First-principles data

Q: What does r²SCAN+rVV10 give for hexagonal ZnO(10-10) with a cubic ZrO2(111) overlayer?
A: The work of separation W_sep is 1.33 J/m², the minimum atom–atom distance between film and substrate is 1.96 Å and the interfacial dipole energy is 0.41 eV.

Task: estimate the r²SCAN+rVV10 result for La8P3S5 (space group R-3m).
Answer: wavelength at the reflectance minimum 670 nm and dip reflectivity R_dip 4 %

Q: What does GLLB-SC give for beryllium lead sulfide (BePb3S4) (space group I-42m)?
A: The hole conductivity effective mass (directional harmonic mean) is 0.529 m_0.

Task: estimate the r²SCAN result for Ti4C2S (space group Cmcm).
Answer: reflectance at a wavelength of 450 nm 44 %, reflectance at a wavelength of 550 nm 48 %, reflectance at a wavelength of 633 nm 52 % and reflectance at a wavelength of 650 nm 53 %

Task: estimate the r²SCAN result for Fr2AgF6 (space group I4/mmm).
Answer: formation energy relative to the convex hull 0.0 meV atom⁻¹, D_calc 5.60 g/cc and ΔE_f with SOC -1.994 eV/atom

Q: What does r²SCAN+D3(BJ)-ATM give for potassium rhodium selenide (KRhSe2) (space group P-3m1)?
A: The lowest zone-center optical phonon frequency (negative if imaginary) is 104.4 cm^-1, the average electronic part of the relative permittivity is 9.976 and the mean long-wavelength refractive index is 3.159.

Q: What does HSE06 give for B2 RhAl (space group Pm-3m) (-2% uniaxial strain along [110])?
A: The calculated band gap E_g is 0.00 eV.

Q: What does r²SCAN give for NbVGa intermetallic (space group Imma)?
A: The NN V–V separation is 2.45 Å, the V–Ga nearest-neighbor distance is 2.55 Å and the Nb–Ga nearest-neighbor distance is 2.92 Å.

Q: What does r²SCAN+U+rVV10 give for Ag5CuCl8 (space group I-4)?
A: The E_f is -0.60 eV/atom.

Q: What does HSE06 give for Tl2SrPbSi2Te6 (space group P-31c)?
A: The calculated band gap E_g is 1.26 eV.

Task: estimate the r²SCAN result for kyawthuite (bismuth antimonate) (remark: the highest of several in any direction).
Answer: LO(Γ) frequency 777 cm^-1

Task: estimate the r²SCAN+DMFT at 600 K with U = 5 eV, paramagnetic result for lithium ruthenate (space group C2/m) (u: 5.0, double counting: following, bands: r2scan, kelvin: 600).
Answer: paramagnetic DMFT band gap 0.0 eV, maximum persistent local magnetic moment along one axis in the paramagnetic state (DMFT) 1.40 Bohr magnetons and largest single-axis instantaneous local moment from dynamical mean-field theory 1.92 Bohr magnetons
In experiments on Li2RuO3 (monoclinic dimerized honeycomb (valence bond crystal), P21/m), the band gap is 0.11 eV (single crystal, 300 K, infrared reflectance with Tauc-Lorentz fit).

Task: estimate the r²SCAN result for Tb(OH)2Cl (space group P21/m).
Answer: stiffness matrix element C11 103 GPa, stiffness matrix element C12 48.0 GPa, stiffness matrix element C13 14.3 GPa, stiffness matrix element C22 155 GPa, stiffness matrix element C23 44.4 GPa and stiffness matrix element C33 87.7 GPa

Q: What does r²SCAN give for Au8Al intermetallic (space group I4/mmm)?
A: The G is 15.9 GPa, the modulus of elasticity in tension is 46.2 GPa, the Poisson ratio is 0.45, the D_calc is 17.2 g/cc, the bulk modulus B is 153 GPa and the universal elastic anisotropy index is 1.4.

Q: What does r²SCAN+rVV10 give for La4N2Te3 (space group Pnma)?
A: The electron band mass is 0.80 m_0.

Q: What does r²SCAN+rVV10 give for amorphous Al39.1Si5.3O27.8N27.8 (remark: a learned potential made the glass; this method failed its lab check; its conductivities tend to be low)?
A: The Allen–Feldman thermal conductivity κ_AF at T = 600 K is 1.86 W/(m·K).

Q: What does RPA+ on HSE06's orbitals give for interstitial Al diffusion in zircon-type hafnium silicate (1+ charge state) (remark: this method missed its lab check)?
A: The activation energy for 3D migration is 1.94 eV.

Q: What does r²SCAN+rVV10 give for Pb(111) in contact with ZrO2(−111) (baddeleyite type)?
A: The vertical distance across the interface is 2.48 Å.

Task: estimate the r²SCAN+rVV10 result for amorphous SiC9 (mass density 3.203 g cm⁻³) (remark: a learned potential made the glass).
Answer: modulus of elasticity in tension 582 GPa, CN_avg 3.80, average bond length 1.608 Å, formation energy relative to the pure elements 0.602 eV/atom and scalar pressure 11 GPa

Q: What does r²SCAN give for In2Ga2P3Sb (space group R3m)?
A: The lowest zone-center optical phonon frequency (negative if imaginary) is 43.73 cm^-1, the lattice thermal conductivity at 300 K, averaged over x, y and z is 26.91 W/(m·K), the κ_L (⊥ c, 300 K) is 29.64 W/(m·K) and the directionally averaged lattice thermal conductivity at 300 K without isotope scattering is 27.45 W/(m·K).

Task: estimate the optB88-vdW result for Pt3Se4Te2 (space group C2/m).
Answer: E_f -0.36 eV/atom

Q: What does r²SCAN+U give for silver zinc nickel fluoride (Ag2ZnNiF6) (space group P-1)?
A: The electron band mass is 0.46 m_0.

Q: What does HSE06 give for the O 1s core level of BaZr(BO3)2 (space group R-3)?
A: The binding energy relative to the valence band maximum is 527.35 eV.

Task: estimate the r²SCAN+U shifted to the HSE06 gap result for iron titanium oxide (Fe9Ti7O24) (space group P1).
Answer: real part of the refractive index at 589 nm with the electric field 44° off the b axis 2.14, RI at 589 nm (40° from the c axis) 2.31 and real part of the refractive index at 589 nm with the electric field 48° off the b axis 2.38